Compound & Space group & Case & observed & Theory & Remark & Result \\
\hline
BaAgBiTe3 & P21/m & - & - & r²SCAN+rVV10 & - & shear elastic modulus 18.2 GPa; Young's modulus (Y) 46.5 GPa; lateral contraction ratio ν 0.28; calculated density 6.78 g/cm³; modulus of hydrostatic compression 33.4 GPa; A^U 1.2 \\
Y₃GaSe₂ & Immm & (001) biaxial strain, ε_∥ = +2%, ε_⊥ = 0 & - & r2SCAN & - & frequency of the lowest Γ-point optical mode (negative values denote imaginary frequencies) 93.84 cm⁻¹ \\
Cs₂RbAsF₆ & Fm3̄m & - & - & WC & without LO-TO splitting & highest Γ-point phonon frequency 461 cm⁻¹ \\
Cu2GaAlO4 & P-3m1 & +1.6% biaxial strain in the (0001) plane & unstrained CuAl0.5Ga0.5O2 (alloy, R-3m): band gap 2.84 eV (optical absorption) & GW (G₀W₀@PBE) & - & calculated band gap 2.49 eV \\